compound  space group  case  theory  remark  result  lab value
C1 Cu1 N1 S1  P6_3mc, #186  -1.6% uniaxial strain parallel to [1-100]  DFT-PBEsol  without LO-TO splitting  highest-frequency Γ mode without LO–TO splitting 2197 cm⁻¹  unstrained C1 Cu1 N1 S1 (3-layer polytype, R3m): highest zone-centre phonon = 2173 cm⁻¹ (powder, Raman)
C1 Mg1 Mn2 Ru1  P4/mmm, #123  -  DFT-r2SCAN  -  EFG V_zz (C) -0.59 ×10²¹ V/m²; quadrupole asymmetry parameter for carbon 0.00  -